Calculations on C16H13NO3 (P-1) with r2SCAN+rVV10 shifted to the HSE06 gap yield a computed blueshift of the absorption onset from the bandgap of 0.06 eV, a threshold energy for direct absorption of 10 per micrometer of 2.69 eV, an absorption coefficient at 589 nm from direct transitions of 0.00 per μm and a theoretical maximum power conversion efficiency of a 0.5 μm thick solar cell from direct absorption of 8.6 %. With r2SCAN, we obtain for Ca2YAu2 (P4/mbm) a computed band-gap energy of 0.00 eV. Calculations on Cr3Ru (P4/mmm) with r2SCAN yield a shortest Cr–Cr distance of 2.53 Å and a distance between the nearest chromium and ruthenium atoms of 2.60 Å. Calculations on a vacant O site in Al2MoO6 (P42/mnm) (8j site at (0.3, 0.3, 0.33)) with r2SCAN with HSE06 band edges (remark: further charges may be stable) yield a full width at half maximum of the emission band at room temperature for hole capture at charge +1 of 0.68 eV. With r2SCAN, we obtain for Ag24CaF48Mg7 (P-1) an atomic volume of 13.4 Å^3/atom. With r2SCAN+rVV10, we obtain for Na2Zn2(C2O4)3·2H2O (P21/c) an avg. Bader vol. (Na) of 8.4 Å3, an avg. Bader vol. (Zn) of 9.0 Å3, an avg. Bader vol. (H) of 1.6 Å3, an avg. Bader vol. (C) of 5.1 Å3 and an avg. Bader vol. (O) of 16.1 Å3. Calculations on Na2O7Sb4 (C2/c) with r2SCAN+SOC yield an energy separation of the spin-split valence bands of 0.00 meV, a spin-splitting coefficient αVB of 0.00 eV Å, a spin splitting ΔCB of 0.00 meV and a coefficient α of the linear-in-k spin splitting in the conduction band of 0.00 eV Å. Calculations on indium(III) arsenide (InAs) with r2SCAN0 (remark: without LO-TO splitting) yield a maximum zone-center phonon frequency (no LO-TO splitting) of 219 cm^-1. In experiments on it, the highest zone-centre phonon is 217.4 cm⁻¹ (zincblende, 300 K, polarized micro-Raman).